First-principles data

Q: What does r²SCAN with HSE06 band edges give for the Ti5Ge3/InAlAs2(110) interface (remark: this method failed a lab check: a barrier's change between two contacts on one III–V crystal; this method failed a lab check: a barrier's change between two nitrides or other such compounds on Si or Ge)?
A: The Schottky barrier Φn is 0.31 eV and the Schottky barrier Φp is 1.05 eV.

Q: What does r²SCAN give for cubic perovskite CoF3K (remark: without LO-TO splitting)?
A: The highest Γ-point phonon frequency is 438 cm-1.
When CoF3K (Pm-3m) is measured, the highest zone-centre phonon is 423 cm⁻¹ (at room temperature, by infrared reflectivity, on a single crystal).